First-principles data

As measured, unstrained CdF2 (Fm-3m) has a band gap of 8.0 eV (approximate value). When fluorite CdF2 ((001) in-plane biaxial strain of +0.8%) is calculated with HSE06@PBE, the calculated electronic band gap is 5.06 eV. Experimentally, CaTiO3 (orthorhombic perovskite, Pnma) has a smallest direct gap of 3.5 eV (Gamma-Gamma, approximate). We ran hybrid DFT (HSE06) on CaTiO3 [R3c] and found that its calculated minimum vertical gap between the valence and conduction bands is 4.48 eV. As measured, ZnO (P63mc) has a volume of 11.80 Å³/atom (diffraction). When zincblende ZnO is calculated with DFT (PBEsol), the volume per atom is 11.8 Å3/atom. We ran r²SCAN+rVV10 on Bi2HfO2(O2)Se [Pc] and found that its ΔE_f is -1.58 eV/atom. We ran r²SCAN+rVV10 on LiEuH3 [Pm-3m] and found that its maximum local magnetic moment is 6.75 μ_B, its volume magnetization μ_0M is 1.61 T, its modulus of the electron spin polarization P(E_F) is 100 % and its ferromagnetic stabilization energy relative to the lowest competing magnetic order is 29 meV per magnetic atom. When Hf3CON [Imm2] is calculated with DFT (PBE), the mass density is 13.15 g/cc, the signed distance to the hull of all other phases (positive above) is 108 meV atom⁻¹, the cohesion energy is 7.58 eV/atom and the DOS at the Fermi level is 0.31 per eV per atom. We ran a calculation of effective masses (r²SCAN on HSE06's structure, without spin-orbit coupling) on ordered CaSe0.5S0.5 [R-3m] and found that its smallest principal effective mass of holes is 0.69 m_e, its hole effective mass in the heaviest direction is 1.04 m_e, its splitting between the top two valence bands at the VBM is 0.00 eV, its minimum same-k energy spacing from the lowest conduction band to the next near the conduction band minimum in r²SCAN is 2.54 eV, its smallest energy separation to the next band among states near the valence band maximum is 0.00 eV and its magnitude of the exchange splitting of the conduction band edge is 0.00 eV. We ran hybrid DFT (HSE06) on RbSrF3 [R-3] and found that its calculated electronic band gap is 7.94 eV. We ran hybrid DFT (HSE06) on KFeO2 [P3121] and found that its net magnetization is 0.00 μ_B/atom. As measured, YB4 (P4/mbm) has a linear thermal expansion coefficient of 7.68 10⁻⁶/K (293 to 1273 K). When YB4 [P4/mbm] is calculated with DFT (PBEsol), the mean linear thermal expansion coefficient at 300 K (full QHA, PBEsol) is 5.7 ppm/K and the fraction of the positive thermal expansion canceled by negative-Grüneisen modes at 300 K (PBEsol) is 0.0 %. We ran SevenNet-0 (machine-learned potential) on WSiC2 [P-4m2] and found that its minimum optical phonon frequency ω_min at the Γ point (imaginary modes negative) is 154.1 1/cm. We ran DFT (PBE) on LaPdTe [P4/nmm] and found that its net magnetization is 0.00 μ_B/atom.